Laboratory data

In the laboratory, ScN (Fm-3m, rock salt, ARPES) shows a band gap of 1.2 eV.